Computed values

PET-OMAD-S (machine-learned potential) run on ZrAuAl2 [P4/mmm] finished: minimum optical phonon frequency ω_min at the Γ point (imaginary modes negative) = 90.91 cm⁻¹
PBEsol run on NiFe2Hf3 [P4/mmm], +3% uniaxial strain along [100], other dimensions held finished: minimum optical phonon frequency ω_min at the Γ point (imaginary modes negative) = 58.14 cm⁻¹
MACE-MPA-0 (machine-learned potential) run on B33 TiNi [Cmcm], -1.5% biaxial strain in the (001) plane finished: minimum optical phonon frequency ω_min at the Γ point (imaginary modes negative) = 135.5 cm⁻¹
r2SCAN run on Heusler Ag2LaIn finished: minimum optical phonon frequency ω_min at the Γ point (imaginary modes negative) = 77.08 cm⁻¹
PET-OMAD-S (machine-learned potential) run on NiSrF6 [R-3m] finished: minimum optical phonon frequency ω_min at the Γ point (imaginary modes negative) = 38.75 cm⁻¹
MACE-MPA-0 (machine-learned potential) run on SrCu2Se4 [I41/a] finished: minimum optical phonon frequency ω_min at the Γ point (imaginary modes negative) = 42.32 cm⁻¹
MEAM (force field) run on Al4Ni3Ti [I4/mmm] (remark: doubtful: it relaxed to a cell whose proportions differ from the given one's by over 8%) finished: minimum optical phonon frequency ω_min at the Γ point (imaginary modes negative) = 117.1 cm⁻¹
PBEsol run on TaAg3Se4 [P-43m] finished: minimum optical phonon frequency ω_min at the Γ point (imaginary modes negative) = 41.72 cm⁻¹, average ε∞ = 5.759, direction-averaged lattice contribution to the thermal conductivity at room temperature = 3.005 W/m-K, Tr(κL)/3 at room temperature with zero isotopic mass variance = 3.027 W/m-K, long-wavelength index of refraction (isotropic average) = 2.400, birefringence (ne − no) = 0.000
r2SCAN run on NbAlO4 [I-4m2], -1% biaxial strain in the (001) plane finished: minimum optical phonon frequency ω_min at the Γ point (imaginary modes negative) = 187.4 cm⁻¹, direction-averaged lattice contribution to the thermal conductivity at room temperature = 14.77 W/m-K, lattice contribution to the thermal conductivity normal to the c axis at room temperature = 17.09 W/m-K, κph ∥ c at room temperature = 10.12 W/m-K, Tr(κL)/3 at room temperature with zero isotopic mass variance = 14.77 W/m-K; vs expt.: unstrained NbAlO4 (C2/m): thermal conductivity = 2 W/(m K) (polycrystal, 90.6% dense, 298 K, laser flash with DSC heat capacity)
rVV10 run on Sn4Te4SSe3 [Cm] finished: minimum optical phonon frequency ω_min at the Γ point (imaginary modes negative) = 48.42 cm⁻¹
PBEsol run on ordered Sc0.5Ga0.25Al0.25N [C2/m] finished: minimum optical phonon frequency ω_min at the Γ point (imaginary modes negative) = 146.8 cm⁻¹, average ε∞ = 8.432, long-wavelength index of refraction (isotropic average) = 2.904
MACE-MPA-0+D3(BJ) (machine-learned potential) run on In2ZnGeO6 [P-3m1], on the lattice of ZnGa2GeO6 finished: minimum optical phonon frequency ω_min at the Γ point (imaginary modes negative) = -61.42 cm⁻¹
r2SCAN+D4 run on BeK2Rb2AsP [R3m], -3% uniaxial strain along [11-20] finished: minimum optical phonon frequency ω_min at the Γ point (imaginary modes negative) = 38.32 cm⁻¹, average ε∞ = 4.123, long-wavelength index of refraction (isotropic average) = 2.030
HSE06 run on BiSrBaAsO6 [R3] finished: minimum optical phonon frequency ω_min at the Γ point (imaginary modes negative) = 46.78 cm⁻¹
PBEsol run on IrLi2Sb [F-43m] finished: minimum optical phonon frequency ω_min at the Γ point (imaginary modes negative) = 149.7 cm⁻¹, e-ph coupling constant = 0.635, electron mean free path λ (300 K) = 5.639 nm
rev-vdW-DF2 run on TaAl2C3 [P-3m1] finished: minimum optical phonon frequency ω_min at the Γ point (imaginary modes negative) = 66.74 cm⁻¹